Calculated properties

compound & space group & system & method & remark & result & measured \\
\hline
AlNaSe$_{2}$ & I-42d, no. 122 & - & r2SCAN-L & - & average volume per atom 25.7 A^3/atom & AlNaSe2 (C2/c): volume = 24.88 Å³/atom (diffraction) \\
TaNb2Mn3Co3Ga3 & Imm2 & - & PBEsol & - & average distance between Nb and its 8 nearest neighbours 2.544 Å & - \\
AgGaMg$_{2}$S$_{4}$ & I-42m, no. 121 & Al-for-Mg substitution & DD-RSH-CAM & further charges may be stable & transition level ε(0/+) measured from the VBM 4.05 eV; donor ionization energy (0/+) 0.06 eV & - \\
AlGaP$_{2}$ & R3m, no. 160 & under biaxial strain of +1.5% in the (0001) plane, other dimensions fixed & N12 & - & strain energy 5.848 meV atom⁻¹; average in-plane stress (tensile positive) 3.224 GPa & - \\
AgMnPd$_{2}$ & P4/mmm, no. 123 & - & r2SCAN & - & reflectivity (450 nm) 62 %; reflectivity (550 nm) 62 %; reflectivity (633 nm) 62 %; reflectivity (650 nm) 62 % & - \\
RbNbO3 & P4mm & - & r2SCAN & - & average on-site force constant of Rb 55 N/m; average on-site force constant of Nb 585 N/m; average on-site force constant of O 207 N/m & - \\
La$_{4}$O$_{4}$S$_{2}$Se & Amm2, no. 38 & - & r2SCAN & - & average volume per atom 20.6 A^3/atom & - \\
CuF3 & P6322 & - & r2SCAN & without LO-TO splitting & ω$_{max}$(Γ) 531 cm⁻¹ & - \\
Ba$_{3}$NdO$_{9}$Ru$_{2}$ & P6$_{3}$/m, no. 176 & - & r2SCAN & - & effective mass of electrons 1.80 m₀ & - \\
BaHfLi$_{2}$S$_{4}$ & I-42m, no. 121 & - & r2SCAN shifted to the HSE06 gap & - & n(0) 2.15; high-frequency dielectric constant 4.63; real part of the complex refractive index at 589 nm 2.24; optical birefringence (λ → ∞) 0.015; birefringence at a wavelength of 589 nm 0.018; ν$_{d}$ 18 & - \\
B$_{2}$BaPt$_{8}$Sr & P6/mmm, no. 191 & - & r2SCAN & - & V$_{zz}$ at the Ba nucleus 20.5 ×10²¹ V/m²; Ba quadrupolar asymmetry parameter η$_{Q}$ 0.00; abs(C$_{Q}$) for Ba 117 MHz; highest zero-field quadrupole resonance frequency of the Ba nuclei 58.5 MHz; V$_{zz}$ at the Sr nucleus 9.81 ×10²¹ V/m²; Sr quadrupolar asymmetry parameter η$_{Q}$ 0.00 & - \\
CaMnSi & P4/nmm & - & r2SCAN+rVV10 & - & average Bader volume per Ca atom 14.8 Å3; average Bader volume per Mn atom 14.7 Å3; average Bader volume per Si atom 32.0 Å3 & - \\